Calculated properties

Calculations on Cs₂GeB₄S₉ (C2, No. 5) with r²SCAN+rVV10 yield a mean Bader charge (Cs) of 0.86 e, a mean Bader charge (Ge) of 1.41 e, a mean Bader charge (B) of 1.71 e and a mean Bader charge (S) of -1.11 e.
Calculations on the Mn-Zn compound MnZn₅ (Cm, No. 8) with r²SCAN yield a nearest neighbours (Mn–Zn) of 2.67 Å and a nearest neighbours (Zn–Zn) of 2.69 Å.
Calculations on LaVO4 (I41/a) with HSE yield a calculated band gap of 4.68 eV. Experiment gives LaVO4 (monoclinic monazite, P21/c) a band gap of 3.5 eV (powder).
Calculations on the Lu-Cu compound LuCu (Cmcm, No. 63) with r²SCAN yield a formation energy of -0.26 eV/atom.
With r²SCAN+rVV10 and r²SCAN, we obtain for GaSe (P-6m2) a strongest Raman line of 135 cm-1, a strongest Raman line percent of area of 75, a strongest Raman line efficiency of 4100 ×10⁻⁹ per cm per sr, a total Raman efficiency of 5400 ×10⁻⁹ per cm per sr and a mean electronic permittivity of 6.86. Experimentally, it has an electronic permittivity of 7.45 (in the basal plane, infrared channel spectra).
With r²SCAN, we obtain for the Ca-Pt-Ga-Al compound CaPt₄Ga₂Al (R3̄m, No. 166) a mean Bader charge (Ca) of 1.45 e, a mean Bader charge (Pt) of -1.27 e, a mean Bader charge (Ga) of 0.69 e and a mean Bader charge (Al) of 2.24 e.
Calculations on the gallium chloride GaCl₂ (Pnna, No. 52) with HSE yield an electronic permittivity of 3.32, a refractive index of 1.82, a birefringence of 0.074, a reflectance below the gap of 0.085 and an electronic polarisability of 8.21 Å³ per formula unit.
Calculations on Ca₂SbAs₂ (P4/mbm, No. 127) with r²SCAN+rVV10 yield a colour CIELAB (L*) of 74, a colour CIELAB (a*) of -3, a colour CIELAB (b*) of -3 and a colour CIELAB (C*) of 4.
Calculations on the (114) surface of CuAl₃P₂Se₂ (P4̄m2, No. 115) (CuAl₃P₂Se₂-terminated, with CuAl₃P₂Se₂ beneath) with r²SCAN yield an empty surface states below conduction bottom of 0.42 eV and a tensile surface stress averaged over directions of 0.6 N/m.
With r²SCAN, we obtain for the Mg-Ir-Sn compound Mg₂Ir₃Sn (P3̄m1, No. 164) a volume of 15.3 Å³/atom.
Calculations on the yttrium cobalt silicide YCo₂Si₂ (I4/mmm, No. 139) with GGA-PBEsol yield a resistivity at 300 K of 13.7 μΩ cm.
With r²SCAN with HSE06 band edges, we obtain for Ir on CdTe(110) (remark: this method failed a lab check: a barrier's change between two contacts on one III–V crystal; this method failed a lab check: a barrier's change between two nitrides or other such compounds on Si or Ge) an electron barrier of 0.0163 eV and a hole barrier of 1.23 eV.
With r²SCAN with HSE06 band edges, we obtain for a Ti atom occupying a Ta lattice site (TiTa) in thoreaulite (SnTa₂O₆) (remark: further charges may be stable) a transition level above valence band (-1/-2) of 2.48 eV and a transition level below conduction band (-1/-2) of 0.55 eV.
With r²SCAN+rVV10, we obtain for the thallium copper tin chloride TlCu₂SnCl₈ (P1̄, No. 2) a hole mass (at 20° from the normal to the bc plane) of 2.7 m_e and a hole mass (at 13° from [101]) of 7.5 m_e.
With GGA-PBEsol, we obtain for β-SrCN₂ (at 2 GPa) a calculated band gap of 3.23 eV.
Calculations on the yttrium bismuth telluride YBiTe₃ (R3m, No. 160) with r²SCAN and r²SCAN+rVV10 (remark: signs depend on the cell's orientation) yield an electrons' part of the Pockels coefficient (r33) of 7.90 pm/V, an electrons' part of the Pockels coefficient (r22) of -3.92 pm/V, an electrons' part of the Pockels coefficient (r51) of -2.68 pm/V and an electrons' part of the Pockels coefficient (r13) of -2.00 pm/V.